DFT results

| Formula | Symmetry | Case | Theory | Remark | Result | experiment |
|---|---|---|---|---|---|---|
| TaSr2NO3 | Cmcm | (010) plane strained biaxially by -3.6%, remaining dimensions unchanged | GGA-PBEsol | - | lowest zone-center optical phonon frequency (negative if imaginary) -75.03 1/cm | - |
| C5H4BrClCuN | P21/c | - | r2SCAN+rVV10 | - | C 2p electron count per atom (filled states) 2.4; centroid of the occupied C 2p PDOS (E_VBM = 0) -6.36 eV; Br 4p electron count per atom (filled states) 5.6; centroid of the occupied Br 4p PDOS (E_VBM = 0) -3.67 eV; Cl 3p electron count per atom (filled states) 5.0; centroid of the occupied Cl 3p PDOS (E_VBM = 0) -4.96 eV | - |
| cubic scandium arsenide (100)/perovskite yttrium scandate (001) junction | - | - | r2SCAN+rVV10 | this method failed a lab check: work of separation | separation work 1.36 J/m² | - |
| CuRhS2O8 | C2/m | - | HSE06 | - | mean atomic volume 13.2 Å^3/atom | - |
| Ag3NbTe2S2 | Cmm2 | - | r2SCAN+rVV10 | - | B/G ratio 2.20; longitudinal elastic wave velocity (vl) 2.84 km/s; transverse sound velocity 1.51 km/s; average sound velocity 1.69 km/s; Debye temperature θD 164 K; minimal lattice thermal conductivity (k_min) 0.35 W/(m·K) | - |
| scheelite-type lead molybdate | - | conduction electrons | HSE06 + spin-orbit coupling | - | S (600 K, doping 1e+18 cm⁻³) -716 μV/K; S (600 K, doping 1e+19 cm⁻³) -518 μV/K; S (600 K, doping 1e+20 cm⁻³) -319 μV/K; S (600 K, doping 1e+21 cm⁻³) -124 μV/K | - |
| BiZnBa2As | Cmc21 | - | r2SCAN+rVV10 | - | C44 12.2 GPa; C55 28.8 GPa; C66 27.9 GPa | - |
| AuRbF2 | P63/mmc | - | r2SCAN shifted to the HSE06 gap + spin-orbit coupling | - | long-wavelength index of refraction 1.58; optical permittivity ε_opt 2.49; optical constant n at 589 nm 1.60; Δn (long-wavelength limit) 0.033; optical birefringence at 589 nm 0.046; Abbe value 32 | - |
| Zn3BeS4 | I-42m | - | r²SCAN | - | average phonon frequency of the Zn atoms 153 1/cm; average phonon frequency of the Be atoms 472 1/cm; average phonon frequency of the S atoms 283 1/cm | - |
| molybdenum | Im-3m | (111) plane strained biaxially by +1.6%, remaining dimensions unchanged | GGA-PBEsol | - | phonon-limited basal-plane resistivity at 300 K 6.003 μΩ-cm; c-axis ρe-ph at 300 K 5.974 μΩ-cm; EPC constant λ 0.446; mean free path le of conduction electrons at 300 K 11.82 nm | unstrained Mo (Im-3m): resistivity = 5.17 μΩ cm (273 K), electron–phonon coupling constant = 0.41 (by McMillan's formula, inverted McMillan formula from Tc and the Debye temperature); unstrained Mo (bcc, Im-3m): resistivity = 5.2 μΩ cm (273 K) |
| fcc platinum (111)/trigonal gallium phosphate (0001) | - | - | r2SCAN+rVV10 with HSE06 band edges | this method failed a lab check: a barrier's change between two metals on one substrate | Ec − EF at the interface 2.90 eV; EF − Ev at the interface 3.82 eV | - |
| Sn3S | Pmm2 | - | r2SCAN+rVV10 | - | mean atomic volume 26.5 Å^3/atom | - |
| CaNaCs2Br5 | Cmc21 | - | r2SCAN+rVV10 | - | DOS effective mass md* of the conduction band 0.43 mₑ; effective density of states in the conduction band at 300 K 7.1e+18 cm⁻³; ΔE to next CB 0.09 eV; hole mass 12 mₑ; mdh* 12 mₑ; valence band effective density of states Nv at 300 K 1.1e+21 cm⁻³ | - |
| Yb3LaS6 | P21/m | - | r2SCAN+rVV10 | - | S 3p electron count per atom (filled states) 4.6; occupied S 3p band center relative to the Fermi level -2.01 eV | - |
| ZnMgSeS | R3m | for T = 300 K | r²SCAN | - | lattice component of thermal conductivity (κl) 17 W/(m·K); isotopically pure lattice thermal conductivity 18 W/(m·K); κL at 100 nm grain size 8.8 W/(m·K); thermal diffusivity of the lattice 10 mm²/s; isochoric heat capacity Cv 1.66 MJ/(m³ K); heat-capacity-weighted anharmonic linewidth-to-frequency ratio in percent 0.96 | - |
| I4/mmm CaO2(001) on Pnma Ca2SiO4(100) | - | - | r2SCAN+rVV10 with HSE06 band edges | - | valence band offset (CaO2 relative to Ca2SiO4) 0.42 eV | - |